DFT results

r²SCAN+rVV10 predicts that Pd2TiTe2 (I-42d) (remark: without LO-TO splitting) has a top zone-centre optical mode of 247 cm⁻¹. DFT-PBEsol gives YSn3 (Pm-3m) (same cell size and shape as YIn3) (remark: without LO-TO splitting) a top zone-centre optical mode of 169 cm⁻¹. PET-OMAD-S (machine-learned potential) gives rock-salt RbH (Fm-3m) (remark: without LO-TO splitting) a top zone-centre optical mode of 405 cm⁻¹. DFT (r2SCAN) predicts that LaZnPO (P4/nmm) (remark: without LO-TO splitting) has a top zone-centre optical mode of 456 cm⁻¹. DFT (r2SCAN) predicts that NaLi2Sb (Imm2) (remark: without LO-TO splitting) has a top zone-centre optical mode of 354 cm⁻¹. SevenNet-0 (machine-learned potential) predicts that Ti4Mo2CN (P-3m1) (remark: doubtful: it relaxed to a cell whose proportions differ from the given one's by over 8%; without LO-TO splitting) has a top zone-centre optical mode of 570 cm⁻¹. DFT (r2SCAN) gives CsCu3O2 (P-3m1) (remark: without LO-TO splitting) a top zone-centre optical mode of 627 cm⁻¹. DFT-PBEsol predicts that YNbO4 (P-4m2) (remark: without LO-TO splitting) has a top zone-centre optical mode of 648 cm⁻¹. In the lab, YNbO4 (M fergusonite (monoclinic), C2/c) shows a highest zone-centre phonon of 832 cm⁻¹ (Raman-active modes only, Raman spectroscopy). r²SCAN+rVV10 gives RbBr3 (P4/mmm) (remark: without LO-TO splitting) a top zone-centre optical mode of 175 cm⁻¹. DFT (LDA) gives YGa2 (P6/mmm) (on the lattice of YSi2) (remark: without LO-TO splitting) a top zone-centre optical mode of 317 cm⁻¹. DFT (LDA) predicts that LuZnSn (F-43m) (remark: without LO-TO splitting) has a top zone-centre optical mode of 187 cm⁻¹. PET-OMat-S (machine-learned potential) gives AlB2-type MgB2 (P6/mmm) (-2.4% biaxial strain in the (11-20) plane) (remark: without LO-TO splitting) a top zone-centre optical mode of 711 cm⁻¹. r²SCAN+rVV10 gives BaTeO3 (P2_1/m) (remark: without LO-TO splitting) a top zone-centre optical mode of 752 cm⁻¹. When BaTeO3 (P21/m) is measured, the highest zone-centre phonon is 750 cm⁻¹ (infrared absorption). DFT-PBEsol gives AgCuAl2 (P4/mmm) (remark: without LO-TO splitting) a top zone-centre optical mode of 309 cm⁻¹. PET-OMat-S (machine-learned potential) predicts that ordered Ta0.5Nb0.5Mo (Fm-3m) (remark: without LO-TO splitting) has a top zone-centre optical mode of 241 cm⁻¹. DFT (r2SCAN) predicts that ZrO2 (Pnma) (remark: without LO-TO splitting) has a top zone-centre optical mode of 689 cm⁻¹. Experimentally, ZrO2 (monoclinic, P21/c) has a highest zone-centre phonon of 753 cm⁻¹ (powder, Raman spectroscopy). DFT-PBEsol predicts that ordered Cd0.5Zn0.5S (P-4m2) (biaxial ε∥ = +1.2%, (001) plane) (remark: without LO-TO splitting) has a top zone-centre optical mode of 301 cm⁻¹. PET-OMAD-S (machine-learned potential) predicts that Heusler ZrCu2Al (remark: without LO-TO splitting) has a top zone-centre optical mode of 255 cm⁻¹. DFT-PBEsol predicts that AgCuGa (P3m1) (remark: without LO-TO splitting) has a top zone-centre optical mode of 209 cm⁻¹. DFT-PBE gives KBiTe2 (R-3m) (remark: without LO-TO splitting) a top zone-centre optical mode of 124 cm⁻¹. DFT-PBEsol gives TiAgIn2 (P3m1) (remark: without LO-TO splitting) a top zone-centre optical mode of 224 cm⁻¹. DFT (r2SCAN) predicts that CuVO3 (R3c) (remark: without LO-TO splitting) has a top zone-centre optical mode of 780 cm⁻¹. DFT-PBEsol gives half-Heusler ScPtSb (remark: without LO-TO splitting) a top zone-centre optical mode of 229 cm⁻¹. PET-MAD-S 1.6 (machine-learned potential) predicts that Zr3CN2 (P-3m1) (remark: without LO-TO splitting) has a top zone-centre optical mode of 537 cm⁻¹. PW91 predicts that γ-TiAl (remark: without LO-TO splitting) has a top zone-centre optical mode of 298 cm⁻¹. DFT (r2SCAN) predicts that TiRuPtSi2 (I-4m2) (same cell size and shape as ZrRuPtSi2) (remark: without LO-TO splitting) has a top zone-centre optical mode of 541 cm⁻¹. MACE-MPA-0 (machine-learned potential) gives GaAs (-3% [001] uniaxial strain) (remark: without LO-TO splitting) a top zone-centre optical mode of 251 cm⁻¹. As measured, unstrained GaAs (F-43m) has a highest zone-centre phonon of 269.1 cm⁻¹ (polycrystal, 295 K, micro-Raman). DFT-PBEsol gives alpha-Sc (-4.5% [0001] uniaxial strain, lateral dimensions fixed) (remark: without LO-TO splitting) a top zone-centre optical mode of 274 cm⁻¹. In experiments on unstrained Sc (P63/mmc), the highest zone-centre phonon is 230.5 cm⁻¹ (inelastic neutron scattering). DFT-PBEsol gives anatase (TiO2) (biaxial ε∥ = +1%, (001) plane) (remark: without LO-TO splitting) a top zone-centre optical mode of 597 cm⁻¹. Experimentally, unstrained TiO2 (anatase, I41/amd) has a highest zone-centre phonon of 639 cm⁻¹ (powder, Raman). PET-OMAD-S (machine-learned potential) gives tetragonal BaMoO4 (remark: without LO-TO splitting) a top zone-centre optical mode of 877 cm⁻¹. As measured, it has a highest zone-centre phonon of 892 cm⁻¹ (spontaneous Raman).